Task: estimate the r2SCAN result for Sc3InO (Pm-3m).
Answer: electronic density of states near the Fermi level (within about 0.2 eV) 0.653 states/eV per atom

Q: What does r²SCAN with HSE06 band edges give for Y2Au on 3C-SiC(001) (remark: this method failed its lab check)?
A: The Schottky barrier Φ_n is 0.34 eV and the Schottky barrier Φ_p is 1.88 eV.

Q: What does r²SCAN+U give for Cs2UI4F2 (C2/m)?
A: The calculated E_g^dir is 2.11 eV and the calculated band gap with SOC is 1.91 eV.

Task: estimate the HSE06 + spin-orbit coupling result for Cu2MoSe4 (I-42m).
Answer: ratio of electrical conductivity to relaxation time at 900 K without doping 0.00099 ×10¹⁸ per Ω m s

Task: estimate the r2SCAN result for Gd3CuGeS7 (P63).
Answer: root-mean-square displacement of sulfur along the c axis at 298 K 0.093 angstrom and rms vibrational amplitude of sulfur in a direction perpendicular to c at 298 K 0.086 angstrom

Task: estimate the HSE06 result for ErCrF6 (Fm-3m) (remark: 4f levels left out).
Answer: calculated E_g^dir 5.80 eV

Task: estimate the r2SCAN result for D022 TaAl3 (I4/mmm).
Answer: √⟨u²⟩ per Cartesian component for Ta at 0 K 0.026 angstrom and √⟨u²⟩ per Cartesian component for Al at 0 K 0.049 angstrom

Task: estimate the r2SCAN result for the (110) surface of RbCuO (I4/mmm) (ending in 2 Rb over CuO2).
Answer: shift of the outer Rb atoms toward the vacuum, relative to the slab midplane 0.07 angstrom

Q: What does r²SCAN+rVV10 give for Bi3Se4 (C2/m)?
A: The Bi 6s PDOS at E_F (states/eV/Bi atom) is 0.006, the Bi 6p PDOS at E_F (states/eV/Bi atom) is 0.51 and the Se 4p PDOS at E_F (states/eV/Se atom) is 0.093.

Task: estimate the r²SCAN+rVV10 result for PtSe2F (P-1) (remark: without LO-TO splitting).
Answer: highest Γ-point phonon frequency 475 cm-1

Q: What does HSE06 give for Ba3OSe2 (P-3m1) (on the lattice of Ba3OS2)?
A: The calculated E_gap is 2.63 eV.

Task: estimate the HSE06+D3(BJ) result for Sn3Se4Te2 (P3m1) (remark: doubtful: it includes the strain energy of another functional's geometry).
Answer: enthalpy of formation -0.08 eV/atom

Task: estimate the r²SCAN with HSE06 band edges result for Li replacing Ca (Li_Ca) in Ca3AlP3 (Pnma) (site 4c at 0.27 0.25 0.29).
Answer: unpaired electron count at charge +1 0.00, unpaired electron count at charge 0 1 and unpaired electron count at charge -1 0.00

Q: What does r2SCAN give for the (103) facet of MgIr3Ga2 (P4/mmm) (outermost layer MgIr3Ga2, subsurface MgIr3Ga2)?
A: The mean in-plane tensile surface stress is 3.8 N/m.

Q: What does r2SCAN give for La2MgIn5 (I4/mmm)?
A: The calculated E_gap is 0.00 eV.

Q: What does PBEsol give for TiPtSi (F-43m)?
A: The volume per atom is 16.6 Å^3/atom.

Task: estimate the r²SCAN+rVV10 result for IrAs3(110) with a Zr(0001) overlayer (remark: this method failed a lab check: work of separation).
Answer: interface separation energy 4.07 J m-2

Q: What does r2SCAN give for Sc6WO12 (R-3)?
A: The dE_g/dP is 2.9 meV/GPa, the calculated volume deformation potential of the band gap a_V is -0.53 eV and the modulus of hydrostatic compression is 181 GPa.

Task: estimate the r2SCAN result for Lu2YAlO6 (R-3).
Answer: volume per atom 12.3 Å^3/atom

Q: What does HSE06 give for La replacing Ca (La_Ca) in CaTe2O5 (P2_1/c)?
A: The trap level E_t − E_v (+/-) is 3.71 eV and the trap depth E_c − E_t (+/-) is 1.01 eV.

When NpCl3 (P63/m) is measured, the density is 5.58 g/cm³ (given as specific gravity).
Q: What does r²SCAN+U give for NpCl3 (neptunium(III) chloride) (P6_3/m)?
A: The energy above the convex hull is 0.0 meV/atom and the ρ is 5.47 g/cm3.

Q: What does HSE06 give for Cu3PS4 (copper(I) tetrathiophosphate) (I-42m)?
A: The calculated minimum vertical band gap is 2.268 eV and the harmonic average of the effective mass of holes over crystal directions is 0.473 m0.

Q: What does r²SCAN+rVV10 give for CsICl2 (cesium dichloroiodate) (R-3m)?
A: The dE_g/dP is -59.0 meV/GPa, the calculated volume deformation potential of the band gap a_V is 0.93 eV, the calculated volume deformation potential of the minimum direct band gap is 0.45 eV and the modulus of hydrostatic compression is 15.7 GPa.

Q: What does r²SCAN+rVV10 give for Sr3Si2As4 (C2/c)?
A: The lattice contribution to the thermal conductivity at 300 K, maximized over direction (Boltzmann equation, r2SCAN functional) is 4.40 W/mK.

Task: estimate the PBEsol result for Sc2SiTe (R-3m).
Answer: lowest zone-center optical phonon frequency (negative if imaginary) 145.5 cm-1

Experiment gives KGdW2O8 (C2/c) a density of 7.27 g/cm³ (single crystal).
Task: estimate the r²SCAN+U result for KGdW2O8 (KGdW) (C2/c).
Answer: ρ 7.14 g/cm3 and energy above the convex hull of competing phases -42 meV/atom

Task: estimate the r2SCAN result for Sr2ZnMoO6 (C2/m).
Answer: avg. Bader charge (Sr) 1.64 e, avg. Bader charge (Zn) 1.40 e, avg. Bader charge (Mo) 2.85 e and avg. Bader charge (O) -1.26 e

Q: What does r2SCAN give for Bi5Ga2O12 (C2/m)?
A: The ρ is 8.91 g/cm3.

Task: estimate the r²SCAN+rVV10 shifted to the HSE06 gap result for Sr3As4 (Fdd2).
Answer: long-wavelength index of refraction 3.16, optical permittivity ε_opt 9.98, n at 589 nm 3.73, optical anisotropy Δn in the long-wavelength limit 0.520, Δn(589 nm) 1.544 and photon energy hν at the 1 per micron onset of direct absorption 1.44 eV

Q: What does r2SCAN give for Co5Pt (Cm)?
A: The ρλ along the worst axis is 12.7 ×10⁻¹⁶ Ω m² and the transport spin polarization is 65 %.

Experiment gives Ti3Au (Pm-3n) a volume of 16.54 Å³/atom (diffraction).
Q: What does r2SCAN give for β-Ti3Au?
A: The volume per atom is 16.5 Å^3/atom.

Q: What does r2SCAN give for Pb2HgUO8 (Pmmm)?
A: The ρ is 9.25 g/cm3, the energy above the convex hull of competing phases is 61 meV/atom and the cohesion energy is 4.44 eV/atom.